La$_2$InAl$_5$ (space group Amm2) was studied in r2SCAN meta-GGA, where its plasma frequency equals 3.31 eV, its Fermi velocity v$_F$ (rms) equals 5.36 ×10⁵ m/s, its product of resistivity and mean free path equals 25.7 ×10⁻¹⁶ Ω m², its smallest intraband plasma frequency equals 2.59 eV, its largest principal value of ω$_p$ equals 4.41 eV and its ρ × λ (best axis) equals 14.8 ×10⁻¹⁶ Ω m².
NiAlSb (space group F$\bar{4}$3m) was studied in SevenNet-l3i5 (machine-learned potential), where its V/N equals 17 A^3/atom.
Measurements on Ti (P63/mmc) find a work function of 4.3 eV (typical literature value). the alpha-titanium (11$\bar{2}$0) surface (space group P6$_3$/mmc) was studied in r2SCAN+rVV10, where its electron work function equals 3.3 eV.
Ca$_3$Pt$_8$Au (space group R3m) was studied in r2SCAN meta-GGA (remark: metallic, and in good metals electrons carry most of the heat), where its K/G equals 2.39, its speed of longitudinal sound waves equals 4.13 km s⁻¹, its speed of sound (transverse waves) equals 2.14 km s⁻¹, its average sound velocity equals 2.40 km s⁻¹, its Θ$_D$ equals 271 K and its minimum lattice thermal conductivity equals 0.68 W/m-K.
The Ca 2p3/2 core level of TlCaCo$_2$Cl$_8$ (space group P$\bar{1}$) was studied in r2SCAN+U, where its binding energy E$_B$ (E$_{VBM}$ = 0) equals 346.89 eV.
Within r2SCAN meta-GGA, ThTi2O6 (space group C2/c) is found to have a mean Bader charge on thorium atoms of 2.89 e, a mean Bader charge on titanium atoms of 2.33 e and a mean Bader charge on oxygen atoms of -1.26 e.
gamma-yttrium disilicate (space group P2$_1$/c) was studied in r2SCAN meta-GGA, where its yttrium 4d occupation number per atom equals 1.1, its mean energy of the filled yttrium 4d states measured from the valence band edge equals -2.67 eV, its silicon 3p occupation number per atom equals 0.9, its mean energy of the filled silicon 3p states measured from the valence band edge equals -3.85 eV, its oxygen 2p occupation number per atom equals 5.1 and its mean energy of the filled oxygen 2p states measured from the valence band edge equals -2.17 eV.
HfMn$_6$Ga$_2$Sn$_4$ (space group P6/mmm) was studied in r2SCAN meta-GGA, where its DOS at the Fermi level equals 0.49 per eV per atom.
V$_\text{Zr}$ in HfZr$_3$O$_8$ (space group P1) (lattice site 1a (0.0 0.5 0.56), growth environment most favourable for its incorporation) was studied in r2SCAN with HSE06 band edges, where its defect formation energy of the +1 charge state for E$_F$ at the valence band edge equals 5.75 eV, its defect formation energy of the 0 charge state for E$_F$ at the valence band edge equals 6.63 eV, its defect formation energy of the -1 charge state for E$_F$ at the valence band edge equals 8.14 eV, its defect formation energy of the -2 charge state for E$_F$ at the valence band edge equals 9.86 eV and its defect formation energy of the -4 charge state for E$_F$ at the valence band edge equals 13.42 eV.
Ti$_4$MoC$_5$ (space group R$\bar{3}$m) was studied in r2SCAN meta-GGA, where its resistivity–mean free path product along the worst axis equals 24.0 ×10⁻¹⁶ Ω m².
the Y$_3$Pd$_4$ (14$\bar{5}$0) surface (space group R$\bar{3}$) was studied in r2SCAN meta-GGA, where its E$_{ads}$(O) from r2SCAN equals -2.18 eV, its *CO adsorption energy ΔE from r2SCAN equals -1.67 eV and its E$_{ads}$(O) − E$_{ads}$(CO) (r²SCAN) equals -0.512 eV.
Co$_2$Mn$_3$Cr(PO$_4$)$_6$ (space group P1) was studied in r2SCAN+U, where its effective mass of holes at 11° to the ac-plane normal equals 1.7 m_0, its hole mass m$_h$ at 15 degrees from [11$\bar{1}$] equals 6.4 m_0 and its hole mass m$_h$ at 22 degrees from [101] equals 16 m_0.
F$_\text{O}$ in AuAsO$_4$ (space group C2/c) (8f site at (0.02, 0.23, 0.07)) was studied in r2SCAN with HSE06 band edges, where its number of unpaired electrons (q = +1) equals 0.00, its number of unpaired electrons (q = 0) equals 1 and its number of unpaired electrons (q = -1) equals 0.00.
Rh(001) on a rock salt-structured BaO(001) substrate was studied in r2SCAN+rVV10 with HSE06 band edges, where its electron injection barrier equals 1.49 eV.
Within r2SCAN+U+rVV10, CsLiCoBr$_4$ (space group P2$_1$/m) is found to have a V/N of 31 A^3/atom.
amorphous Al70Si22Ti8 oxide was studied in r2SCAN+rVV10 (remark: a learned potential made the glass; this method failed its lab check; its conductivities tend to be low), where its Allen–Feldman thermal conductivity κ$_{AF}$ at 300 K equals 1.28 W/m-K and its thermal diffusivity α at 300 K equals 0.551 mm²/s.
Within r2SCAN+SOC, electrons as charge carriers in Sr$_2$RuH$_6$ (space group Fm$\bar{3}$m) is found to have a thermopower S with 1e+18 carriers/cm³ at 900 K of -700 μV K⁻¹, a thermopower S with 1e+19 carriers/cm³ at 900 K of -502 μV K⁻¹, a thermopower S with 1e+20 carriers/cm³ at 900 K of -306 μV K⁻¹ and a thermopower S with 1e+21 carriers/cm³ at 900 K of -132 μV K⁻¹.
Y3Cu2CmO8 (space group P4mm) was studied in r2SCAN meta-GGA, where its V/N equals 13 A^3/atom.
A (110)-oriented film of Cs$_2$TlVF$_6$ (approximately 13 Å thick, with Br on the outermost F sites) was studied in GGA-PBEsol, where its electron work function equals 4.4 eV.
BaCaMnTe$_3$ (space group Pnma) (temp. 300 K) was studied in r2SCAN+rVV10, where its ω at 50% κ$_{ph}$ accumulation equals 31 cm^-1 and its ω at 90% κ$_{ph}$ accumulation equals 80 cm^-1.
Within HSE06 hybrid DFT, BaSr$_2$Cd$_3$O$_6$ (space group C2) is found to have a V/N of 18 A^3/atom.
Within r2SCAN meta-GGA, TmAuAl (space group Pnma) is found to have a resistivity–mean free path product along the worst axis of 29.3 ×10⁻¹⁶ Ω m².
Within optB88-vdW, orthorhombic silver sulfate (space group Fddd) is found to have a calculated E$_g$^dir of 1.39 eV.
CdSnGeO$_5$ (space group C2/c) was studied in GGA-PBEsol, where its lowest optical-branch frequency at the BZ center (negative for an imaginary mode) equals 17.17 cm^-1, its average ε$_∞$ equals 4.281 and its long-wavelength index of refraction (isotropic average) equals 2.069.
Rb4PbBr6 (space group R-3c) was studied in r2SCAN+rVV10, where its bulk modulus B$_0$ equals 16 GPa.
Within r2SCAN meta-GGA, MnScTi$_2$O$_6$ (space group R3) is found to have a formation energy from the elements of -3.1 eV per atom.
V(110) on a fluorite-structured ThO$_2$(110) substrate was studied in r2SCAN+rVV10 with HSE06 band edges, where its electron injection barrier equals 1.59 eV.
Within r2SCAN with HSE06 band edges, O vacancy in Ca3Al2Si3O12 (space group Ia-3d) is found to have a trap level E$_t$ − E$_v$ (+/2+) of 3.32 eV, a trap depth E$_c$ − E$_t$ (+/2+) of 3.74 eV, a trap level E$_t$ − E$_v$ (0/+) of 3.58 eV, a donor ionization energy (0/+) of 3.49 eV, an acceptor ionization energy (-/0) of 6.80 eV and a trap depth E$_c$ − E$_t$ (-/0) of 0.26 eV.
ScPSe$_4$ (space group C2/m) (temp. 600 K) was studied in r2SCAN+rVV10, where its heat-carrier mean free path (median) equals 6.8 nm, its median group velocity v$_g$ of the heat carriers equals 1.5 km s⁻¹ and its median τ$_{ph}$ (heat carriers) equals 4.5 ps.
Within HSE06 hybrid DFT, H$_\text{i}$ in Zn$_5$TeSe$_4$ (space group I$\bar{4}$m2) is found to have a trap level E$_t$ − E$_v$ (-/+) of 1.36 eV and a trap depth E$_c$ − E$_t$ (-/+) of 0.71 eV.
Measurements on CrF2 (P21/c) find a = 3.505 Å (diffraction cell quoted from ICSD 31827, on the paper's own axes). Within OFR2, CrF2 (space group P21/c) is found to have a lattice parameter a of 3.626 Å, a cell parameter along the b axis of 4.565 Å, a lattice parameter c of 5.444 Å and an angle β between lattice vectors a and c of 120.55 deg.
Ba$_3$AlP$_3$ (space group Cmce) was studied in r2SCAN+SOC (remark: The undoped crystal's own electrons and holes change the coefficient by 10 μV/K or more up to 10¹⁸ per cm³ at 900 K, and the second set's often at heavier doping and lower temperature too. Those values hang on the gap, and on giving electrons and holes the same relaxation time. r2SCAN usually makes a gap too narrow. HSE06 gives these bands a gap of 1.31 eV), where its 600 K conductivity-to-relaxation-time ratio (undoped) equals 0.00066 ×10¹⁸ per Ω m s and its 900 K conductivity-to-relaxation-time ratio (undoped) equals 0.024 ×10¹⁸ per Ω m s.